CaAg4F7 (P-1); r2SCAN meta-GGA; theoretical band gap E_g: 0.00 eV
Cu4Ag3 (C2/m); r2SCAN meta-GGA; theoretical band gap E_g: 0.00 eV
TlSbF6 (R-3m); HSE06 hybrid DFT; theoretical band gap E_g: 5.56 eV
AgRhCl4 (C2/m); HSE06 hybrid DFT; theoretical band gap E_g: 1.91 eV
La2AgAuIn2Ga4 (C2), -0.8% biaxial strain in the (001) plane; HSEsol+SOC; theoretical band gap E_g: 0.00 eV
CoNi3Si8 (Pm-3m), -2.25% uniaxial strain along [110]; HISS; theoretical band gap E_g: 0.00 eV
SrPdPuO6 (P-31c); HSE06 hybrid DFT; theoretical band gap E_g: 2.58 eV
cubic BaSnO3, on the r2SCAN structure; r2SCANh; theoretical band gap E_g: 2.41 eV; vs experimental value: band gap = 2.99 eV (cubic perovskite, single crystal, 298 K, indirect, melt-grown, undoped, optical absorption)
CuAl4(10-11) surface (R-3m), 4.9 Å film; HSE06 hybrid DFT; theoretical band gap E_g: 0.00 eV
Na4WO5 (P2_1/c); HSE06 hybrid DFT; theoretical band gap E_g: 5.14 eV
Y2OBr2 (C2/m); HISS+SOC; theoretical band gap E_g: 0.46 eV
CaNbO2N (Pmc2_1); HSE06 hybrid DFT; theoretical band gap E_g: 2.77 eV; vs experimental value: CaNbO2N (alloy, Pnma): band gap = 2.0 eV
SrPtZn2 (R3m); HSE06 hybrid DFT; theoretical band gap E_g: 0.00 eV
Mn2Ru (P6_3/mmc); r2SCAN meta-GGA; theoretical band gap E_g: 0.00 eV
Cr2HfS4 (C2/m); HSE06 hybrid DFT; theoretical band gap E_g: 0.00 eV
Cs2MnW3O12 (R-3m); r2SCAN+U; theoretical band gap E_g: 1.96 eV
Zn2InRuO6 (C2/c); HSE06 hybrid DFT; theoretical band gap E_g: 2.39 eV
ordered HfSe1.5S0.5 (P-3m1); HSE06 hybrid DFT; theoretical band gap E_g: 1.23 eV; vs experimental value: HfSe1.5S0.5 (alloy, P-3m1): band gap = 1.35 eV (300 K, optical absorption edge)
Sr7Ru4O19 (C2/m); HSE06 hybrid DFT; theoretical band gap E_g: 0.50 eV
La4Te3SeS3 (C2), on the lattice of Y4Te3SeS3; HSE06 hybrid DFT; theoretical band gap E_g: 2.07 eV
Pb6Sb2O13 (Imm2); HSE06 hybrid DFT; theoretical band gap E_g: 2.24 eV
FeCo2B (Pnma), +1% biaxial strain in the (100) plane; TASK; theoretical band gap E_g: 0.00 eV
TiFeRh2 (P4/mmm); HSE06 hybrid DFT; theoretical band gap E_g: 0.00 eV
Ca3ZnO4 (Cmmm), -1.6% uniaxial strain along [001]; DD-RSH-CAM; theoretical band gap E_g: 6.14 eV